Calculated properties

When Ni3Si (space group Pm-3m) is calculated with optB86b-vdW, the energy of formation is -0.46 eV/atom. As measured, it has a formation enthalpy of -35.5 kcal/mol (298 K).

We ran r2SCAN+rVV10 on CuInSnS4 thiospinel (space group Imma) and found that its density is 4.91 g/cm³, its energy above competing phases is -27 meV/atom and its cohesive energy is 3.84 eV/atom. In experiments on CuInSnS4 (cubic, Fd-3m), the density is 4.906 g/cm³ (calculated from X-ray cell).

When tetragonal Ti5WIr4 (space group P4/mmm) is calculated with r²SCAN, the colour CIELAB (L*) is 77, the colour CIELAB (a*) is 0.00, the colour CIELAB (b*) is 2 and the colour CIELAB (C*) is 2.

We ran SevenNet-0 (machine-learned potential) on SnSeS (space group I212121) (1 + 1 superlattice) and found that its volume is 32.3 Å³/atom.

When orthorhombic ZnSiN2 (space group Pna21) (at 600 K) is calculated with r²SCAN, the lattice thermal conductivity (a) is 20 W/(m K), the lattice thermal conductivity (b) is 21 W/(m K) and the lattice thermal conductivity (c) is 23 W/(m K).

We ran HSE on Hf on Si's site next to interstitial O in α-quartz SiO2 (space group P3221) (remark: Hf_Si–O_i(+1) is lower with its parts further apart) and found that its net spin moment (charge +1) is 1 μB.

When rhombohedral CaFe2O(BO3)2 (space group R32) is calculated with r2SCAN+U (remark: without LO-TO splitting), the top optical phonon is 1243 cm-1.

When orthorhombic YCu3Ga2 (space group Cmmm) is calculated with PET-MAD-S 1.6 (machine-learned potential), the energy of formation is -0.43 eV/atom.

We ran r2SCAN+rVV10 on a (01-12) slab of rhombohedral Cs6OBr4 (space group R-3c) and found that its surface energy is 0.26 J/m2.

We ran r2SCAN+U on orthorhombic ScVF7 (space group Cmcm) and found that its Neel temperature is 1.9 K, its mean field temperature is 4.6 K, its Curie Weiss temperature is -4.6 K, its magnon bandwidth is 2.4 meV and its fastest magnon speed is 1.5 km/s.

We ran HSE on tetragonal TiIr4Al5 (space group P4/mmm) and found that its density of states within about 0.2 eV of the Fermi level is 0.200 states/eV per atom.

When Pd6AgZn2 (space group Fmmm) is calculated with r²SCAN, the mean Bader charge (Pd) is -0.19 e, the mean Bader charge (Ag) is 0.06 e and the mean Bader charge (Zn) is 0.54 e.

We ran r2SCAN+rVV10 on monoclinic C9H6FNO2 (space group P21/c) and found that its electrons per atom (filled shells, N 2p) is 3.5, its band centre from the valence band top (filled shells, N 2p) is -6.34 eV, its electrons per atom (filled shells, F 2p) is 5.3 and its band centre from the valence band top (filled shells, F 2p) is -5.94 eV.

We ran r2SCAN+rVV10 on a film of MgAu(100) (Pm-3m) on Sc2Si2O7(110) (C2/m) (remark: this method failed a lab check: work of separation) and found that its work of separation is 1.10 J/m².

We ran DFT-LDA on a (001) slab of orthorhombic Ca2PN3 (space group Cmce) (16.8 Å film) (remark: doubtful: it includes the strain energy of another functional's geometry) and found that its surface energy is 1.37 J/m2.

We ran r2SCAN+rVV10 on YCd2AsSe2 (space group P-3m1) and found that its density is 5.51 g/cm³, its energy above competing phases is 29 meV/atom and its cohesive energy is 3.65 eV/atom.

When selenium on the boron site in tetragonal AgBSe2 (space group I-42d) is calculated with r2SCAN with HSE06 band edges (remark: further charges may be stable), the zero phonon line (hole capture at charge -2) is 1.64 eV, the relaxation energy (hole capture at charge -2) is 0.40 eV, the mean phonon energy (hole capture at charge -2) is 15 meV, the lower bound on the Huang Rhys factor (hole capture at charge -2) is 26.2, the classical barrier to nonradiative capture (hole capture at charge -2) is 0.97 eV and the emission peak if radiative (hole capture at charge -2) is 1.24 eV.

We ran r²SCAN on monoclinic Na5AcO4 (space group C2/m) and found that its energy above hull is 63 meV/atom, its cohesive energy is 3.90 eV/atom, its density is 4.60 g/cm³ and its formation energy with spin-orbit coupling is -1.869 eV/atom.

We ran GGA-PBEsol on triclinic MgCdGe2P3As (space group P1) (remark: doubtful) and found that its static permittivity is 14.1.

When orthorhombic La4PdGe (space group Pmmn) is calculated with r²SCAN, the mean Bader basin volume (La) is 25.9 Å³, the mean Bader basin volume (Pd) is 33.3 Å³ and the mean Bader basin volume (Ge) is 31.7 Å³.

We ran r²SCAN on monoclinic CaCu2NiV2O8(OH)2 (space group P21) and found that its net moment is 0.00 μB/atom.

When tetragonal CuCrSbO6 (space group P42nm) (at 300 K) is calculated with r2SCAN+U, the lattice thermal conductivity is 14 W/(m K), the isotopically pure lattice thermal conductivity is 14 W/(m K), the lattice thermal conductivity in 100 nm grains is 8.9 W/(m K), the lattice thermal diffusivity is 4.8 mm²/s, the isochoric heat capacity is 2.97 MJ/(m³ K) and the heat capacity weighted anharmonic linewidth percent of frequency is 1.3.

When Ag2CdSnS4 (space group I-42m) is calculated with r2SCAN + spin-orbit coupling (remark: The undoped crystal's own electrons and holes change the coefficient by 10 μV/K or more up to 10¹⁸ per cm³ at 600 K and up to 10¹⁹ at 900 K, and the second set's often at heavier doping and lower temperature too. Those values, of which some even have their sign reversed, hang on the gap, and on giving electrons and holes the same relaxation time. r2SCAN usually makes a gap too narrow. HSE06 gives these bands a gap of 1.31 eV), the undoped Seebeck coefficient (a, 600 K) is -385 μV/K, the undoped Seebeck coefficient (a, 900 K) is -250 μV/K, the undoped Seebeck coefficient (c, 600 K) is -377 μV/K and the undoped Seebeck coefficient (c, 900 K) is -262 μV/K.

When tetragonal Au2ZnGeTe4 (space group I-42m) is calculated with r²SCAN, the density is 7.190 g/cm³, the mean distance to the nearest neighbour is 2.681 Å, the lattice constant a is 6.191 Å, the lattice constant c is 12.56 Å and the mean distance from the Au site to its 4 nearest neighbours is 2.709 Å.

We ran r²SCAN on tetragonal MgNiAu2 (space group I-4m2) and found that its shear modulus is 44.8 GPa, its Young's modulus is 121 GPa, its Poisson ratio is 0.35, its density is 12.9 g/cm³, its hydrostatic bulk modulus is 137 GPa and its universal anisotropy index is 0.94.

We ran r²SCAN on hexagonal HoAgPb (space group P63mc) and found that its interband ε2 (0.5 eV) is 4.7, its interband ε2 (0.75 eV) is 12, its interband ε2 (1 eV) is 25, its interband ε2 (1.25 eV) is 17, its interband ε2 (1.5 eV) is 16 and its interband ε2 (2 eV) is 30.

When monoclinic SrFeF5 (space group P21/c) is calculated with r2SCAN+U, the electron density of states mass is 37 m_e, the effective density of conduction states at 300 K is 5.7e+21 per cm³, the distance to the next conduction band of its spin is 0.00 eV, the hole density of states mass is 22 m_e, the effective density of valence states at 300 K is 2.5e+21 per cm³ and the distance to the next valence band of its spin is 0.00 eV.

When substitutional platinum on the gallium site in orthorhombic CuGaSeS (space group I212121) is calculated with r2SCAN, against HSE06's band edges, the defect's donor level, below the conduction-band bottom is 1.10 eV, the defect's acceptor level, above the valence-band top is 1.11 eV and the defect's deepest level, from the nearer band edge is 0.64 eV.

When CuGeO3 (space group R-3) is calculated with HSE, the theoretical least direct gap is 4.31 eV. Measurements on it find a band gap of 3.47 eV (dehydrated dioptase type, powder, 300 K, UV-VIS reflectance).

When electrons as charge carriers in monoclinic Ba3Si4P6 (space group P21/m) is calculated with r2SCAN + spin-orbit coupling (remark: The undoped crystal's own electrons and holes change the coefficient by 10 μV/K or more up to 10¹⁸ per cm³ at 900 K, and the second set's often at heavier doping and lower temperature too. Those values hang on the gap, and on giving electrons and holes the same relaxation time. r2SCAN usually makes a gap too narrow. HSE06 gives these bands a gap of 1.08 eV), the Seebeck coefficient at 300 K (doping 1e+18 per cm³) is -448 μV/K, the Seebeck coefficient at 300 K (doping 1e+19 per cm³) is -254 μV/K, the Seebeck coefficient at 300 K (doping 1e+20 per cm³) is -96 μV/K and the Seebeck coefficient at 300 K (doping 1e+21 per cm³) is -23 μV/K.

When monoclinic BaSF (space group C2/m) is calculated with r²SCAN, the bulk over shear modulus is 2.05, the longitudinal sound speed is 4.15 km/s, the transverse sound speed is 2.25 km/s, the mean sound speed is 2.51 km/s, the Debye temperature is 264 K and the minimum lattice thermal conductivity is 0.60 W/(m K).

We ran r²SCAN on a (0001) slab of rhombohedral MnPt3Sb8 (space group R-3) (3.7 Å film) (remark: not the ground state) and found that its net moment is 0.25 μB/atom.